r2SCAN shifted to the HSE06 gap gives rhombohedral rubidium copper fluoride Rb6CuF12 (space group R-3, No. 148) a long-wavelength refractive index of 1.47, an electronic dielectric constant of 2.15 and an index of refraction at 589 nm of 1.49.

r2SCAN + SOC predicts that electrons in orthorhombic cesium telluride Cs2Te5 (space group Cmcm, No. 63) (remark: The undoped crystal's own electrons and holes change the coefficient by 10 μV/K or more up to 10¹⁸ per cm³ at 600 K and up to 10¹⁹ at 900 K, and the second set's often at heavier doping and lower temperature too. Those values hang on the gap, and on giving electrons and holes the same relaxation time. r2SCAN usually makes a gap too narrow. HSE06 gives these bands a gap of 0.83 eV) has a maximum power factor per unit relaxation time (PF/τ) at 300 K of 12 ×10¹⁰ W/(m K² s), a maximum power factor per unit relaxation time (PF/τ) at 600 K of 36 ×10¹⁰ W/(m K² s) and a maximum power factor per unit relaxation time (PF/τ) at 900 K of 57 ×10¹⁰ W/(m K² s).

r2SCAN+rVV10 gives Ga13Ge25Se62 glass (at.%) (remark: a learned potential made the glass) an electronic contribution to the dielectric constant of 6.95 and a static dielectric constant ε0 of 11.5.

r2SCAN+rVV10 gives a (112)-oriented surface of orthorhombic Sm2Cd3Sn3 intermetallic (space group Pmmm, No. 47) a work function Φ of 4.01 eV.

PBEsol+U gives cubic cobalt aluminum oxide CoAl2O4 (space group Fd-3m, No. 227) a max. polar LO freq. of 800 1/cm.

r²SCAN gives tetragonal CdSiN2 (space group I-42d, No. 122) (10 GPa) a volume of 11.2 Å³ per atom.

r2SCAN shifted to the HSE06 gap gives monoclinic strontium molybdenum oxide Sr2MoO5 (space group C2/m, No. 12) a long-wavelength refractive index of 1.87, an electronic dielectric constant of 3.51, an index of refraction at 589 nm of 1.92, a long-wavelength birefringence of 0.050, a birefringence (λ = 589 nm) of 0.056 and an Abbe number (νd) of 28.

r²SCAN predicts that rhombohedral SrB2TeO6 (space group R-3, No. 148) has a Bader volume averaged over Sr sites of 17.1 Å^3, a Bader volume averaged over B sites of 1.7 Å^3, a Bader volume averaged over Te sites of 13.8 Å^3 and a Bader volume averaged over O sites of 15.6 Å^3.

r2SCAN+rVV10 gives trigonal potassium strontium bismuth chloride KSrBiCl6 (space group P-31c, No. 163) a volume of 32.6 Å³ per atom.

r2SCAN+rVV10 with HSE06 band edges gives I vacancy in TaI2Cl3 (space group P-1) (site 2i at 0.5 0.61 0.35, in equilibrium with the phases into which the crystal would decompose) (remark: further charges may be stable) a formation energy with the Fermi level at midgap of 0.83 eV.

r²SCAN predicts that ScAuAs2 (space group P4/nmm) has a volume-normalized absorption cross section of a small nanosphere in water (400–700 nm) of 14 μm²/μm³ and a volume-normalized absorption cross section of a small nanosphere in water (700–1350 nm) of 4.7 μm²/μm³.

r²SCAN gives Fr2HoAgF6 (space group Fm-3m) (remark: 4f levels left out) an energy above hull (E_hull) of 0.0 meV/atom, a mass per unit volume of 6.95 g/cm3 and an E_form (SOC) of -3.204 eV atom⁻¹.

r²SCAN gives orthorhombic radium aluminum sulfide RaAl4S7 (space group Pmn21, No. 31) a root-mean-square displacement of sulfur atoms along a at 298 K of 0.103 Å, a √⟨u_b²⟩ of S at 298 K of 0.109 Å and a root-mean-square displacement of sulfur along the c axis at 298 K of 0.108 Å.

When InSe (P63/mmc) is measured, the band gap is 1.34 eV (single crystal, 17 K, optical absorption edge) and the band gap is 1.27 eV (300 K, optical absorption). HSE06 gives β-InSe a calculated Eg (direct) of 1.20 eV and a calculated Eg^SOC of 1.17 eV.

r2SCAN+U predicts that monoclinic LiMn(SO4)(OH) (space group P21/c, No. 14) (T = 300 K) has a cutoff frequency for 50% of the phonon heat transport of 55 1/cm and a cutoff frequency for 90% of the phonon heat transport of 132 1/cm.

r2SCAN with HSE06 band edges gives the point defect Sn_As in tetragonal tantalum cobalt arsenide Ta4Co5As5 (space group I-4, No. 82) (on the 8g position, fractional coordinates 0.09, 0.21, 0.75) (remark: further charges may be stable) an emission FWHM at 300 K for hole capture in charge state -1 of 0.28 eV.